Calculated properties

- HfNb3P2 [I4mm]: r²SCAN+SOC volume 16.4 Å³/atom
- BiIn4Te3 [I4/mmm]: the Boltzmann equation for a metal (r²SCAN, scaled by Ziman's formula, with PBEsol's spin-orbit correction) phonon-limited resistivity at 77 K by Ziman's formula in r2SCAN, with any correction for spin-orbit coupling 5.44 μΩ cm
- alpha-rhombohedral B, under biaxial strain of +2.4% in the (11-20) plane: GLLB-SC mean electron effective mass 0.55 m_e; vs observed: unstrained B (β-rhombohedral, R-3m): electron mass 4.5 m_e
- ordered Ge2Sb2S2.5Te2.5 [P1], selenium-on-sulfur substitution (site 4 of 5), 1 out of 10: rVV10 substitution energy 0.14 eV
- chalcopyrite AgAlSe2 [I-42d], selenium self-interstitial: r²SCAN with HSE06 band edges (remark: further charges may be stable) emission width at 300 K (electron capture at charge +1) 0.23 eV
- LaNi4Si(110) [Cmmm], LaNi termination above Ni: r²SCAN work function 3.05 eV
- Hf2Zr6Fe [P-62m]: r²SCAN sizes of spin moments (with spin-orbit coupling, Fe) 1.40 μB
- orthorhombic PdSi, NSP calculation: r²SCAN formation energy -0.51 eV/atom; vs observed: PdSi (Pnma): formation enthalpy -57.8 kJ/mol
- Ni31Si12 [P321]: HSE06+D3 volume 10.2 Å³/atom; vs observed: volume 11.01 Å³/atom (diffraction)
- glassy 30.1Ga2O3–49.6SnO2–20.3In2O3 (mol%): r²SCAN+rVV10 (remark: a learned potential made the glass; this method failed its lab check; its conductivities tend to be low) Allen-Feldman thermal conductivity at 300 K 0.835 W/(m K), thermal diffusivity at 300 K 0.333 mm²/s
- Tl9SmTe6 [I4/m]: r²SCAN+rVV10 electron density of states mass 0.37 m_e, effective density of conduction states at 300 K 5.7e+18 per cm³, distance to the next conduction band 0.46 eV, hole mass 0.35 m_e, hole density of states mass 0.35 m_e, effective density of valence states at 300 K 5.1e+18 per cm³
- ordered In0.5Ga0.5S0.5Te0.25Se0.25 [Pm]: GGA-PBEsol mean distance from Te to its 3 nearest neighbours 2.706 Å
- La2Pt3Sn5 [Cmc21]: r²SCAN net magnetic moment 0.00 μB/atom
- Sr2CaRh4Sb3 [P-4m2]: r²SCAN shear modulus 29.8 GPa, Young's modulus 80.6 GPa, Poisson ratio 0.35, density 7.37 g/cm³, hydrostatic bulk modulus 91.4 GPa, universal anisotropy index 0.17
- Ca3Sn2 [P43212]: r²SCAN mean Bader charge (Ca) 1.32 e, mean Bader charge (Sn) -1.97 e
- ZnAlSbTe [R3m]: r²SCAN hole mass (harmonic mean over directions) 0.216 m_e